First-principles data

compound	symmetry	case	method	remark	result	lab value
CuMg2AlSe4	I-4	-	r2SCAN+rVV10	-	volume 23.6 Å^3/atom	-
triclinic C14H14F3NO3	P-1, No. 2	-	r2SCAN+rVV10	-	electron band mass 8.00 mₑ	-
trigonal CaMnO8S2	P-3m1, No. 164	-	r2SCAN+U shifted to the HSE06 gap	-	long-wavelength limit of the optical refractive index n∞ 1.62; high-frequency dielectric constant 2.64; refractive index at 589 nm 1.64; optical birefringence (λ → ∞) 0.020; birefringence at 589 nm 0.021; Vd 70	-
BaH2Br4	Fdd2	-	r2SCAN+rVV10	-	average Bader volume of Ba 28.1 Å3; average Bader volume of H 4.0 Å3; average Bader volume of Br 38.2 Å3	-
ZnTaO3	P-1	-	r²SCAN	-	maximum polar LO phonon wavenumber 829 1/cm	-
orthorhombic In2IrSr	Cmcm, No. 63	-	r²SCAN	-	reflectance trough wavelength 400 nm; reflectance at the dip 44 %	-
monoclinic Au2BaCdMg	C2, No. 5	-	SevenNet-l3i5 (machine-learned potential)	-	volume 26.5 Å^3/atom	-
LaNi12B6	Cmc21	-	r²SCAN	-	shortest Ni–B distance 1.99 Å; shortest La–B distance 3.07 Å	-
triclinic B4O11Sc2Sr2	P-1, No. 2	Be substituting for B (Be_{B}), Wyck. 2i, x/a = 0.15, y/b = 0.84, z/c = 0.9	r2SCAN with HSE06 band edges	further charges may be stable	unpaired electron count at charge +1 0.00; unpaired electron count at charge 0 1; unpaired electron count at charge -1 0.00	-
Ba9La2S12	C2/m	-	HSE	-	computed SOC-corrected band gap 3.14 eV	-
zinc-blende HgSe	F-43m	-	WC	-	GH 13.87 GPa; modulus of elasticity (Hill average) 38.16 GPa; elastic stiffness c11 60.75 GPa; elastic stiffness c12 46.49 GPa; elastic stiffness c44 21.60 GPa; Poisson's ratio from the Hill-averaged bulk and shear moduli 0.376	shear modulus = 14.8 GPa (isotropic average of measured elastic constants), C11 = 69 GPa (0 K, 10 MHz ultrasonic pulse-echo), C12 = 43.1 GPa (single crystal, 298 K), C44 = 22.7 GPa (zinc blende, 292 K, ultrasound), Poisson's ratio = 0.361 (isotropic average of measured elastic constants)
monoclinic Br7Cs4Np	C2/m, No. 12	-	r2SCAN+rVV10	-	density-of-states mass of conduction electrons 7.6 mₑ; effective conduction band density of states (300 K) 5.2e+20 per cm³; ΔE to next CB (same spin) 0.00 eV; energy offset to the CBM of the other spin channel 0.81 eV; hole effective mass 4.1 mₑ; m*_DOS,h 5.0 mₑ	-
Bi2CN2O2	P63/mmc	-	GAM	-	static k value 42.0	-
ScAl3N4	P3m1	-1% biaxial strain in the (0001) plane	r²SCAN	-	strain energy 2.846 meV/atom; average of the two in-plane principal stresses (tension taken as positive) -3.885 GPa	-
cubic BaInO3	Pm-3m, No. 221	-	r²SCAN	-	formation energy -2.01 eV/atom	-
Mn3Ag11	C2/m	-	GGA-PBEsol	-	density of states N(E) averaged over approximately EF ± 0.4 eV 0.356 states/eV per atom; degree of spin polarisation around EF -23.88 %; largest atomic spin magnetic moment 3.922 Bohr magnetons	-
rhombohedral MnO11Rb2U3	R-3c, No. 167	T = 300 K	r2SCAN+U	-	frequency below which phonons contribute 50% of κL 49 1/cm; frequency below which phonons contribute 90% of κL 349 1/cm	-
trigonal ordered Zn0.5Hg0.5Te	P3m1, No. 156	under biaxial strain of -3% in the (11-20) plane	SevenNet-l3i5 (machine-learned potential)	-	lowest optical phonon frequency at Γ (imaginary shown as negative) 15.10 1/cm	-
orthorhombic GaLuNi	Pnma, No. 62	-	r²SCAN	-	shortest Ni–Ga distance 2.45 Å; shortest Lu–Ni distance 2.78 Å	-
Sr2PtCu2	Immm	-	r²SCAN	-	imaginary part of the interband dielectric function at 0.5 eV 49; imaginary part of the interband dielectric function at 0.75 eV 29; imaginary part of the interband dielectric function at 1 eV 14; imaginary part of the interband dielectric function at 1.25 eV 12; imaginary part of the interband dielectric function at 1.5 eV 14; imaginary part of the interband dielectric function at 2 eV 8.5	-
triclinic O5SbSrV	P-1, No. 2	-	PET-OMat-S+D3(BJ) (machine-learned potential)	-	GH 26.82 GPa; modulus of elasticity (Hill average) 65.07 GPa; maximum zone-centre vibrational frequency of the computational cell 872.2 1/cm; Poisson's ratio from the Hill-averaged bulk and shear moduli 0.213; aggregate compressional wave velocity VP 4.009 km/s; transverse elastic wave velocity in the polycrystal 2.421 km/s	-
tetragonal Ag4La3Y	P4/mmm, No. 123	-	r²SCAN	-	imaginary part of the interband dielectric function at 0.5 eV 44; imaginary part of the interband dielectric function at 0.75 eV 34; imaginary part of the interband dielectric function at 1 eV 26; imaginary part of the interband dielectric function at 1.25 eV 19; imaginary part of the interband dielectric function at 1.5 eV 14; imaginary part of the interband dielectric function at 2 eV 9.4	-
zinc-blende SiGe	F-43m	vacancy of Ge next to interstitial F, an ordered alloy	r²SCAN	v_Ge–F_i(+1) can rearrange into a lower defect; v_Ge–F_i can rearrange into a lower defect	ε(+/-) − Ev -0.02 eV	-
monoclinic GaO8V3	Cm, No. 8	-	GW (G0W0 from r2SCAN)	-	energy separation between the spin-up and spin-down valence band maxima 2.66 eV; energy separation between the spin-up and spin-down conduction band minima 0.30 eV; quasiparticle weight at the valence band maximum 0.65; Z factor at the conduction band edge 0.65	-
Zr6PtBi2	P-62m	-	r²SCAN	-	density of states at the Fermi level 0.63 per eV per atom	-
YCr4Al8	I4/mmm	(110) surface, ending in 2 Cr over 2 Al	r²SCAN	-	work function 4.08 eV	-
tetragonal LaRh4Sc5	P4/mmm, No. 123	-	r²SCAN	-	elastic tensor component C11 171 GPa; elastic tensor component C12 73.7 GPa; elastic tensor component C13 58.8 GPa; elastic tensor component C33 115 GPa; elastic tensor component C44 44.5 GPa; elastic tensor component C66 41.1 GPa	-
orthorhombic CsMnO4	Pnma, No. 62	-	r²SCAN	-	position of the strongest Raman peak 936 1/cm; percent of the area under the Raman spectrum due to the strongest band 34; scattering efficiency of the strongest Raman line 230 ×10⁻⁹ per cm per sr; Raman scattering efficiency dS/dΩ summed over all modes 670 ×10⁻⁹ per cm per sr; orientationally averaged clamped-ion permittivity 2.74	-
FeCo6Ni2	Immm	-	r²SCAN	-	cell length b 7.338 Å; unit-cell parameter c 10.85 Å; ρ 8.970 g/cc	-
tetragonal Ba2CuO6Os	I4/mmm, No. 139	-	r²SCAN	-	average Ba vibrational frequency ωav 102 1/cm; average Cu vibrational frequency ωav 168 1/cm; average Os vibrational frequency ωav 194 1/cm; average O vibrational frequency ωav 352 1/cm	-
tetragonal AgGe2Mg2	P4/mbm, No. 127	-	r²SCAN	-	free-carrier plasma energy without interband screening 5.46 eV; minimum unscreened ħω_p over polarizations 4.63 eV; lowest bulk plasmon energy 2.00 eV; width of the transparent region above the plasmon frequency 0.00 eV; solar absorptance of an opaque sample 38 %	-
rhombohedral IrRbSe2	R-3m, No. 166	-	PET-OMat-S+D3(BJ) (machine-learned potential)	without LO-TO splitting	highest Γ-point phonon frequency 216 1/cm	-